Calculated properties

Zn15Fe in P-6m2 was studied in DFT (r2SCAN), where its mean atoms-in-molecules (AIM) basin volume for Fe equals 13.3 Å^3 and its mean atoms-in-molecules (AIM) basin volume for Zn equals 13.9 Å^3. Sr4P3 in I-43d was studied in r2SCAN+rVV10, where its CIE 1976 lightness equals 51, its redness (a*) equals 1, its b* equals -20 and its C* value in CIELAB color space equals 20. Within DFT (r2SCAN), Mg2ScLa3 in Cmmm is found to have a μ0M of 0.016 T and a P(EF) of 6 %. Within r2SCAN+rVV10, CoY6Sb2 in P-62m is found to have a μ0M of 0.17 T and a P(EF) of 33 %. Within DFT (r2SCAN), La2Pd21P6 in Fm-3m is found to have a compression modulus of 164 GPa. Within r2SCAN+rVV10, R-3m Sb(0001) on Fm-3m Ir(111) is found to have a work of separation of 2.19 J/m², a closest atomic contact across the interface of 2.57 Å and a work function of the film minus that of the substrate of -1.60 eV. Mo6RuAl in Pm-3 was studied in HSE12s, where its volume per atom equals 15 Å3/atom. the RhNaF6(001) surface in Fm-3m (4.2 Å thick film) was studied in DFT-PBEsol, where its theoretical bandgap equals 0.0 eV. Mobile holes (h⁺) in ZrHfO4 in P21 was studied in r2SCAN+SOC, where its (S²σ/τ)_max at T = 300 K equals 14 ×10¹⁰ W/(m K² s), its (S²σ/τ)_max at T = 600 K equals 34 ×10¹⁰ W/(m K² s) and its (S²σ/τ)_max at T = 900 K equals 45 ×10¹⁰ W/(m K² s). Within r2SCAN+rVV10 with HSE06 band edges, the Pm_Bi defect in Bi4Se3S3 in Pmc21 (2b (0.5 0.42 0.97), allowed μi giving the lowest defect E_form) is found to have a defect formation energy at the valence band maximum (q = +2) of 0.50 eV and a defect formation energy at the valence band maximum (q = 0) of 0.27 eV. Within r2SCAN+rVV10, SrSb2S4 in Cc is found to have an EFG Vzz (Sr) of 3.76 ×10²¹ V/m², a ηQ(Sr) of 0.24, a magnitude of the Sr quadrupole coupling constant of 27.7 MHz and a highest nuclear quadrupole resonance frequency of strontium of 4.60 MHz. In the lab, ZnTe (F-43m) shows a highest zone-centre phonon of 177 cm⁻¹ (zinc blende, single crystal, 300 K, off-resonance Raman). Within DFT (r2SCAN), cubic ZnTe (remark: without LO-TO splitting) is found to have a highest-frequency Γ mode without LO–TO splitting of 176 cm-1. ZnBaTe2O7 in Ama2 (300 K) was studied in DFT (r2SCAN), where its lattice thermal conductivity equals 3.2 W/m-K, its isotopically pure κph equals 3.3 W/m-K, its phonon thermal conductivity for a grain size of 100 nm equals 2.5 W/m-K, its lattice thermal diffusivity equals 1.4 mm²/s, its constant-volume heat capacity equals 2.26 MJ/(m³ K) and its heat-capacity-weighted anharmonic linewidth-to-frequency ratio in percent equals 2.5. LuCsO2 in P63/mmc (lattice fixed to that of RbLuO2) was studied in PET-OMAD-S (machine-learned potential), where its lowest Γ-point phonon frequency excluding acoustic modes (imaginary reported as negative) equals 54.79 cm-1. the SnCoDy(001) surface in Pnma (Dy-terminated, with Sn beneath) was studied in DFT (r2SCAN) (remark: 4f moments left out), where its site-projected magnetic moment of the outermost Co atoms equals 1.58 μB. Within DFT (r2SCAN), NdSbO4 in P21/c is found to have a mean atoms-in-molecules (AIM) basin volume for Nd of 16.3 Å^3, a mean atoms-in-molecules (AIM) basin volume for Sb of 9.1 Å^3 and a mean atoms-in-molecules (AIM) basin volume for O of 13.6 Å^3. Within r2SCAN+rVV10, (PH4)Cl·3HF in R3 is found to have a compression modulus of 12 GPa. Within DFT (r2SCAN), Zn2La3Si4 in C2/m is found to have a spectral width of the indefinite-permittivity range of 0.00 eV and an interband ε2 averaged over 800–2500 nm of 26. the MnNaCs2H6(11-20) surface in P-3m1 (6.2 Å thick film) was studied in hybrid DFT (HSE06), where its highest spin magnetic moment among all atomic sites equals 1.766 μB. Au2BaSiS4 in I222 (600 K) was studied in r2SCAN+rVV10, where its phonon frequency at 50% of cumulative κ_lat (grain size 100 nm) equals 34 cm-1 and its phonon frequency at 90% of cumulative κ_lat (grain size 100 nm) equals 78 cm-1. Within DFT (r2SCAN), the (011) surface of Fe13Si2 in P-1 is found to have an electron work function of 4.0 eV. Within DFT-PBEsol, BaSiH6 in Fm-3m (remark: without LO-TO splitting) is found to have a highest-frequency Γ mode without LO–TO splitting of 1972 cm-1. amorphous Sn60In26Ga14 oxide was studied in r2SCAN with HSE06's shift (remark: a learned potential made the glass), where its refractive index at a wavelength of 633 nm equals 2.067. Within MACE-MPA-0+D3(BJ) (machine-learned potential), a nanosheet of VMgI4 in P2/m (number of layers: 2) is found to have a cleaving energy of 0.2 J/m². Sn2TaZrTe8 in P2/m was studied in r2SCAN+D3(BJ), where its mass density equals 6.697 g/cm3, its mean nearest-neighbour (NN) spacing equals 2.862 Å, its length of lattice vector a equals 9.804 Å, its cell length b equals 3.882 Å, its cell length c equals 10.02 Å and its β (conventional cell) equals 95.71 °. YbMnCoGe2 in I-4m2 was studied in DFT (r2SCAN), where its local magnetic moment on Yb equals -0.14 μB, its local magnetic moment on Mn equals 3.29 μB, its local magnetic moment on Co equals -0.95 μB and its local magnetic moment on Ge equals -0.05 μB. TeS2 in R-3m was studied in hybrid DFT (HSE06), where its theoretical bandgap equals 0.8 eV. InPtSi4P3 in P1 was studied in DFT-PBEsol, where its compression modulus equals 107 GPa. GaAg2Ba5 in I4/mcm was studied in DFT (r2SCAN), where its mass density equals 4.98 g/cm3. Within DFT (r2SCAN), ZrTi2Ni2Pd2As4 in Pm is found to have an orbital-resolved DOS at EF for Zr 4d (eV⁻¹ per Zr atom) of 0.35, an orbital-resolved DOS at EF for Ti 3d (eV⁻¹ per Ti atom) of 0.62, an orbital-resolved DOS at EF for Ni 3d (eV⁻¹ per Ni atom) of 0.21, an orbital-resolved DOS at EF for Pd 4d (eV⁻¹ per Pd atom) of 0.091, an orbital-resolved DOS at EF for As 4s (eV⁻¹ per As atom) of 0.006 and an orbital-resolved DOS at EF for As 4p (eV⁻¹ per As atom) of 0.068. Ca6FeSb2 in P-62m was studied in DFT (r2SCAN) (remark: the magnetic order is undecided), where its total magnetic moment per atom equals 0.4 μ_B/atom. Within r2SCAN+rVV10, CrFeCs2S4 in Fddd is found to have a max. atomic-sphere spin moment ms of 3.21 μB.